Calculated properties

## RhIr$_2$Al$_3$ (No. 123)
DFT (PBEsol) results
elastic constant C33: 364.5 GPa
elastic constant C44: 131.3 GPa
Drude plasma energy (mean over directions): 4.242 eV
Drude plasma energy (in the basal plane): 4.261 eV
Drude plasma energy (along c): 4.203 eV
resistivity times mean free path, ρλ (mean over directions): 21.73 10⁻¹⁶ Ω m²

## Li$_2$Ag$_5$Cd$_5$ (No. 156)
r2SCAN+rVV10 results
mean surface energy of the equilibrium shape: 1.042 J/m²
flatness of the equilibrium shape: 1
elongation of the equilibrium shape: 1.02
sphericity of the equilibrium shape: 0.96
formation energy of a 5 nm particle: 0.012 eV per atom

## TlCuThSe$_3$ (No. 63), vacancy on the thorium sublattice
r2SCAN+rVV10 with HSE06 band edges results
remark: further charges may be stable
unpaired electrons (charge +2): 0.00
unpaired electrons (charge 0): 0.00
unpaired electrons (charge -1): 3
unpaired electrons (charge -2): 2
unpaired electrons (charge -3): 1
unpaired electrons (charge -4): 0.00

## AgPd$_2$F$_5$ (No. 12)
r2SCAN meta-GGA results
remark: has imaginary modes
most imaginary phonon frequency: -51 cm-1
highest phonon frequency: 550 cm-1
highest longitudinal phonon frequency at gamma: 548 cm-1

## CaMoO3 (Pnma), O 1s core level
HSE06 hybrid DFT results
binding energy from the valence band top: 528.75 eV

## Fm-3m Au(100) on Fm-3m MgS(100)
r2SCAN+rVV10 results
remark: this method failed a lab check: work of separation
work of separation: 0.840 J/m²

## KGaSiO$_4$ (No. 159)
r2SCAN meta-GGA results
electrons per atom (filled shells, K 3p): 6.0
band centre from the valence band top (filled shells, K 3p): -11.17 eV
electrons per atom (filled shells, Ga 4s): 0.5
band centre from the valence band top (filled shells, Ga 4s): -6.37 eV
electrons per atom (filled shells, Ga 4p): 0.8
band centre from the valence band top (filled shells, Ga 4p): -3.67 eV

## C$_{16}$H$_{20}$CoO$_{10}$ (No. 2)
r2SCAN+rVV10 results
electrons per atom (filled shells, O 2p): 4.8
band centre from the valence band top (filled shells, O 2p): -5.45 eV

## MgZn$_3$S$_4$ (No. 121)
GW (G₀W₀@r2SCAN) results
theoretical band gap: 4.10 eV
expt.: Zn0.75Mg0.25S (alloy, P63mc): band gap = 3.95 eV (film, 300 K, optical transmission)

## Mg$_2$ZnGa (No. 38)
r2SCAN meta-GGA results
formation energy: -0.13 eV per atom

## PtCu$_2$Au$_8$ (No. 12)
r2SCAN meta-GGA results
formation energy: -0.01 eV per atom

## 1L antimonene contacted by TaC(100)
r2SCAN+rVV10 results
unrelaxed work of separation: 0.980 J/m²
spacing: 2.953 Å
work function of the contact: 3.656 eV

## ZB indium phosphide, copper on the indium site
the study of a defect (r2SCAN+rVV10, along one configuration coordinate) results
width of the defect's emission band at half its height, at 300 K: 0.15 eV

## Sr$_3$MnTi$_2$O$_9$ (No. 164)
r2SCAN+U results
largest atomic moment: 2.55 μB
magnetisation: 0.00 T
lead of parallel spins over the best other order: -10 meV per magnetic atom

## CaNiF6 (R-3), at 300 K
r2SCAN+U results
lattice thermal conductivity (a): 1.3 W/(m K)
lattice thermal conductivity (b): 1.3 W/(m K)
lattice thermal conductivity (c): 1.6 W/(m K)

## Pb$_5$SSe$_2$Te$_2$ (No. 160)
DFT (PBEsol) results
lowest optical phonon at the zone centre (negative if imaginary): 31.90 cm⁻¹